Computed values

Formula & Symmetry & System & Theory & Largest single-site spin moment (m_max) [Bohr magnetons] & experimental value \\
\hline
scandium manganese selenide (Sc2MnSe4) & Fd-3m & - & DFT (r2SCAN) & 4.340 & ordered moment = 3.57 μB (for Mn, 1.25 K, neutron powder diffraction) \\
NiClBr & - & sheet, two layers, turned 180°, Cl over Ni & LDA (VWN)+U & 1.665 & - \\
cesium mercury antimonide (CsHgSb) & P6_3/mmc & Ge_Sb defect, site fraction 1/8 & PBE0 & 0.472 & - \\
cerium lanthanum hydride (CeLaH4) & R-3m & - & DFT-PBEsol & 0.719 & - \\
europium thallium arsenide (Eu3TlAs3) & Pnma & - & PBE+U & 6.730 & - \\
titanium cobalt arsenide (TiCoAs) & F-43m & keeping the TiCoSb lattice & DFT (LDA) & 0.000 & - \\
tungsten titanium oxide (WTi3O8) & C2/m & - & DFT (r2SCAN) & 0.917 & - \\
TiGaAl2Sb2As2 & Pmm2 & (4,4) superlattice & DFT (r2SCAN) & 0.901 & - \\
FeVOF5 & P3_1 & - & PBE+U & 4.420 & - \\
(11-20)-oriented silver chromium diselenide surface & R3m & t_film = 5.6 Å & DFT-PBE & 2.948 & - \\